Simulation summary

As measured, Bi4Se3 (R-3m) has a standard entropy of 391 J/(mol K) (powder, 298 K, EMF of concentration cells). r2SCAN+rVV10, harmonic gives laitakarite (Bi<sub>4</sub>Se<sub>3</sub>) a phonon cutoff frequency from r2SCAN of 167 cm^-1, a S<sub>vib</sub>(298 K, r2SCAN) of 341.6 J/(mol K) and a largest imaginary phonon frequency from dispersion-corrected r2SCAN (given as negative, 0 if none) of 0 cm^-1.
Measurements on SeO2 (tetragonal, P42/mbc) find a standard entropy of 66.7 J/(mol K) (298 K). r2SCAN+rVV10, harmonic gives γ-SeO2 (Pmc21) a phonon cutoff frequency from r2SCAN of 958 cm^-1, a S<sub>vib</sub>(298 K, r2SCAN) of 68.7 J/(mol K), a largest-magnitude imaginary frequency in the r2SCAN phonon spectrum (shown as negative, 0 if none) of 0 cm^-1 and a harmonic volumetric specific heat at 298 K from r2SCAN with van der Waals corrections of 2.251 MJ/(m³·K).
r2SCAN+rVV10, harmonic predicts that SbSiTe3 (R-3) has a phonon cutoff frequency from r2SCAN of 498 cm^-1, a S<sub>vib</sub>(298 K, r2SCAN) of 213.0 J/(mol K), a largest-magnitude imaginary frequency in the r2SCAN phonon spectrum (shown as negative, 0 if none) of 0 cm^-1, an RMS displacement of Sb along one axis at 0 K (r2SCAN) of 0.0447 Å, a mean vibration frequency of antimony atoms with the r²SCAN meta-GGA of 92 cm^-1 and a ⟨F⟩_Sb (r²SCAN) of 73 N/m.
r2SCAN+rVV10, harmonic predicts that TeSO4 (Cc) has a phonon cutoff frequency from r2SCAN of 1068 cm^-1, a S<sub>vib</sub>(298 K, r2SCAN) of 129.0 J/(mol K), a largest-magnitude imaginary frequency in the r2SCAN phonon spectrum (shown as negative, 0 if none) of 0 cm^-1, a mean vibration frequency of tellurium atoms with the r²SCAN meta-GGA of 172 cm^-1 and a ⟨F⟩_Te (r²SCAN) of 352 N/m.
r2SCAN+rVV10, harmonic predicts that Rb<sub>2</sub>Se<sub>4</sub>Te (C2/m) has a phonon cutoff frequency from r2SCAN of 257 cm^-1, a S<sub>vib</sub>(298 K, r2SCAN) of 324.8 J/(mol K), a largest-magnitude imaginary frequency in the r2SCAN phonon spectrum (shown as negative, 0 if none) of 0 cm^-1, a mean vibration frequency of tellurium atoms with the r²SCAN meta-GGA of 96 cm^-1 and a ⟨F⟩_Te (r²SCAN) of 82 N/m.
r2SCAN+rVV10, harmonic predicts that Rh<sub>2</sub>ScTe<sub>2</sub>Tm (P2<sub>1</sub>/m) has a phonon cutoff frequency from r2SCAN of 227 cm^-1, a S<sub>vib</sub>(298 K, r2SCAN) of 239.4 J/(mol K), a largest-magnitude imaginary frequency in the r2SCAN phonon spectrum (shown as negative, 0 if none) of 0 cm^-1, an RMS displacement of Te along one axis at 0 K (r2SCAN) of 0.0359 Å, a mean vibration frequency of tellurium atoms with the r²SCAN meta-GGA of 137 cm^-1 and a ⟨F⟩_Te (r²SCAN) of 169 N/m.
r2SCAN+rVV10, harmonic gives La<sub>4</sub>O<sub>4</sub>Se<sub>3</sub> (Amm2) a phonon cutoff frequency from r2SCAN of 528 cm^-1, a S<sub>vib</sub>(298 K, r2SCAN) of 332 J/(mol K), a largest-magnitude imaginary frequency in the r2SCAN phonon spectrum (shown as negative, 0 if none) of 0 cm^-1 and a harmonic volumetric specific heat at 298 K from r2SCAN with van der Waals corrections of 1.772 MJ/(m³·K).
r2SCAN+rVV10, harmonic gives Zn2Sn2Sb3As (C2) a phonon cutoff frequency from r2SCAN of 230 cm^-1, a S<sub>vib</sub>(298 K, r2SCAN) of 320.0 J/(mol K), a largest-magnitude imaginary frequency in the r2SCAN phonon spectrum (shown as negative, 0 if none) of 0 cm^-1, an RMS displacement of Sb along one axis at 0 K (r2SCAN) of 0.0399 Å, a mean vibration frequency of antimony atoms with the r²SCAN meta-GGA of 124 cm^-1 and a ⟨F⟩_Sb (r²SCAN) of 136 N/m.
r2SCAN+rVV10, harmonic predicts that ordered OsTe<sub>0.75</sub>Se<sub>1.25</sub> (P1) has a phonon cutoff frequency from r2SCAN of 257 cm^-1, a S<sub>vib</sub>(298 K, r2SCAN) of 90.6 J/(mol K), a largest-magnitude imaginary frequency in the r2SCAN phonon spectrum (shown as negative, 0 if none) of 0 cm^-1, an RMS displacement of Te along one axis at 0 K (r2SCAN) of 0.0289 Å, a mean vibration frequency of tellurium atoms with the r²SCAN meta-GGA of 180 cm^-1 and a ⟨F⟩_Te (r²SCAN) of 266 N/m.
r2SCAN+rVV10, harmonic gives NbSeTa (P4/nmm) a phonon cutoff frequency from r2SCAN of 247 cm^-1, a S<sub>vib</sub>(298 K, r2SCAN) of 100.8 J/(mol K) and a largest imaginary phonon frequency from dispersion-corrected r2SCAN (given as negative, 0 if none) of 0 cm^-1.
r2SCAN+rVV10, harmonic gives Bi<sub>3</sub>OTe<sub>3</sub> (P6<sub>3</sub>/m) a phonon cutoff frequency from r2SCAN of 434 cm^-1, a S<sub>vib</sub>(298 K, r2SCAN) of 333.9 J/(mol K), a largest-magnitude imaginary frequency in the r2SCAN phonon spectrum (shown as negative, 0 if none) of 0 cm^-1, a mean vibration frequency of tellurium atoms with the r²SCAN meta-GGA of 82 cm^-1 and a ⟨F⟩_Te (r²SCAN) of 58 N/m.
r2SCAN+rVV10, harmonic predicts that ordered Pd<sub>2</sub>Sb<sub>0.5</sub>As<sub>0.5</sub> (Cmc2<sub>1</sub>) has a phonon cutoff frequency from r2SCAN of 234 cm^-1, a S<sub>vib</sub>(298 K, r2SCAN) of 119.4 J/(mol K), a largest-magnitude imaginary frequency in the r2SCAN phonon spectrum (shown as negative, 0 if none) of 0 cm^-1, an RMS displacement of Sb along one axis at 0 K (r2SCAN) of 0.036 Å, a mean vibration frequency of antimony atoms with the r²SCAN meta-GGA of 137 cm^-1 and a ⟨F⟩_Sb (r²SCAN) of 154 N/m.